DFT results

arsenopyrite iron arsenic sulfide, S vacancy defect
functional: r2SCAN with HSE06 band edges
emission width at 300 K (electron capture at charge +1): 0.19 eV

clinopyroxene CaMgGe<sub>2</sub>O<sub>6</sub>, T = 300 K
functional: r²SCAN
frequency below which heat is carried in 100 nm grains (50%): 93 cm-1
frequency below which heat is carried in 100 nm grains (90%): 261 cm-1

AgZnPO4 (I-4)
functional: r²SCAN
volume: 14 Å³/atom
lab value: AgZnPO4 (P21/c): volume = 14.08 Å³/atom (296 K, diffraction)

antimony telluride (C2/m)
functional: r2SCAN+rVV10 with HSE06 band edges
n type limit below conduction band: 0.14 eV

amorphous O<sub>75</sub>W<sub>25</sub>, native O interstitial
functional: HSE06
remark: this method missed its lab check; a learned potential made the glass
standard deviation over sites of the vertical level above valence band (charge 0 to +1): 0.25 eV
standard deviation over sites of the vertical level above valence band (charge -1 to -2): 0.49 eV

EuZn2As2 (P-3m1)
functional: r²SCAN
remark: may be too low, without LO-TO splitting
highest phonon frequency: 211 cm-1

Nb<sub>2</sub>AuSn (P4/mmm)
functional: r²SCAN
elastic constant (C11): 199 GPa
elastic constant (C12): 187 GPa
elastic constant (C13): 126 GPa
elastic constant (C33): 250 GPa
elastic constant (C44): 92.2 GPa
elastic constant (C66): 112 GPa

Ba<sub>2</sub>Ce<sub>2</sub>O<sub>5</sub> (C2/m)
functional: r2SCAN+U
electrons per atom (filled shells, O 2p): 5.0
band centre from the valence band top (filled shells, O 2p): -3.89 eV

Ti2CO (I41/amd)
functional: PBEsol
remark: without LO-TO splitting
highest zone-center phonon: 691 cm-1

Ca<sub>2</sub>GdO<sub>3</sub> (P-3m1)
functional: PBEsol+U
remark: not the ground state
calculated band gap: 0.0 eV

Cs<sub>2</sub>InP (Amm2)
functional: PBEsol+D3(BJ)
formation energy: -0.3 eV/atom

silica (C2/c)
functional: HSE06
calculated least direct gap: 7.48 eV
calculated band gap with spin-orbit coupling: 7.43 eV
lab value: SiO2 (P42/mnm): optical gap = 8.75 eV (single crystal, 290 K, optical absorption threshold); SiO2 (phase not stated): band gap = 9.0 eV (300 K)

Y<sub>2</sub>CoGa (Amm2)
functional: r²SCAN
mean Bader charge (Y): 1.48 e
mean Bader charge (Co): -1.48 e
mean Bader charge (Ga): -1.47 e

ScMg<sub>2</sub>Zn<sub>9</sub> (R-3m)
functional: r²SCAN
width of hyperbolic range: 0.00 eV
mean interband ε2 from 800 to 2500 nm: 46

Na<sub>2</sub>CoSi<sub>4</sub>O<sub>10</sub> (P-1)
functional: r2SCAN+U
magnetic moment: 0.2 μB/atom

CaAl2Si2-type BaMg<sub>2</sub>As<sub>2</sub>, T = 600 K
functional: r2SCAN+rVV10
median free path (heat carriers): 20 nm
median speed (heat carriers): 2.4 km/s
median lifetime (heat carriers): 7.4 ps

BaCuSi<sub>2</sub> (Pmmn)
functional: r²SCAN
formation energy: -0.3 eV/atom

CaCd<sub>2</sub>P<sub>2</sub> (P-3m1)
functional: r²SCAN
hole mass (in the ab plane): 0.45 m_e
hole mass (along c): 0.58 m_e

Y<sub>2</sub>O<sub>2</sub>(O<sub>2</sub>) (C2/m), temperature: 300
functional: HSE06
lattice thermal conductivity in its best direction at 300 K by the Boltzmann equation in HSE06: 17.86 W/(m K)
mean lattice thermal conductivity with one isotope of each element at 300 K by the Boltzmann equation in HSE06: 16.94 W/(m K)
share of the heat-carrying phonons' scattering that is by four-phonon collisions at 300 K by the Boltzmann equation in HSE06: 3.0 %
free path beyond which half of the heat is carried at 300 K by the Boltzmann equation in HSE06: 43.2 nm
lattice thermal conductivity along a at 300 K by the Boltzmann equation in HSE06: 17.56 W/(m K)
lattice thermal conductivity along b at 300 K by the Boltzmann equation in HSE06: 17.82 W/(m K)

strontium selenite (P2<sub>1</sub>/c), Li substitutional on Sr
functional: HSE06
remark: further charges may be stable
transition level above valence band (+1/0): 0.06 eV
transition level below conduction band (+1/0): 5.83 eV
transition level above valence band (0/-1): 0.68 eV
transition level below conduction band (0/-1): 5.21 eV

zircon-type YAsO4 (I41/amd), temperature: 300
functional: r²SCAN
lattice thermal conductivity in its best direction at 300 K by the Boltzmann equation in r2SCAN: 18.03 W/(m K)
mean lattice thermal conductivity with one isotope of each element at 300 K by the Boltzmann equation in r2SCAN: 13.47 W/(m K)
share of the heat-carrying phonons' scattering that is by four-phonon collisions at 300 K by the Boltzmann equation in r2SCAN: 5.3 %
free path beyond which half of the heat is carried at 300 K by the Boltzmann equation in r2SCAN: 36.0 nm
lattice thermal conductivity along a at 300 K by the Boltzmann equation in r2SCAN: 11.16 W/(m K)
lattice thermal conductivity along b at 300 K by the Boltzmann equation in r2SCAN: 11.16 W/(m K)

Ca<sub>8</sub>PdN<sub>4</sub> (F-43m)
functional: r²SCAN
distance to the next valence band: 1.53 eV

MgTiIrCu (F-43m)
functional: r²SCAN
volume: 15 Å³/atom

ZrBi (Cmcm), (0 1 0) face
functional: r²SCAN
surface energy: 0.7 J/m2

TiRu<sub>4</sub>Al<sub>3</sub> (I4/mmm)
functional: HSEsol
remark: without LO-TO splitting
highest zone-center phonon: 373 cm-1

Na(NO3)2(O2) (P-1)
functional: r2SCAN+rVV10 shifted to the HSE06 gap
electronic permittivity: 8.44
refractive index at 589 nm: 1.66
birefringence at long wavelengths: 3.065
birefringence at 589 nm: 1.007
onset of direct absorption at 1 per μm: 0.77 eV
calculated onset above band gap: 0.00 eV

MgMnVS<sub>4</sub> (Imm2)
functional: r²SCAN
magnetic moment: 0.9 μB/atom

tellurium dioxide (C2/c), Sn substitutional on Te
functional: HSE06
remark: further charges may be stable
transition level above valence band (0/-1): 1.94 eV
transition level below conduction band (0/-1): 1.83 eV
transition level above valence band (-1/-2): 2.48 eV
transition level below conduction band (-1/-2): 1.29 eV

Mg<sub>5</sub>IrAu<sub>2</sub> (Pbam)
functional: r²SCAN
resistivity times mean free path along worst axis: 26.7 ×10⁻¹⁶ Ω m²

monoclinic RbK2TlBr4 (No. 10)
functional: HSE06
calculated least direct gap: 4.70 eV
calculated band gap with spin-orbit coupling: 4.39 eV
calculated least direct gap with spin-orbit coupling: 4.44 eV

AmTi<sub>2</sub>O<sub>6</sub> (C2/m)
functional: r²SCAN
calculated band gap: 1.0 eV

K<sub>4</sub>UNb<sub>3</sub>O<sub>12</sub> (Im-3m)
functional: r2SCAN+U
mean Bader basin volume (K): 16.3 Å³
mean Bader basin volume (U): 14.6 Å³
mean Bader basin volume (Nb): 9.1 Å³
mean Bader basin volume (O): 13.7 Å³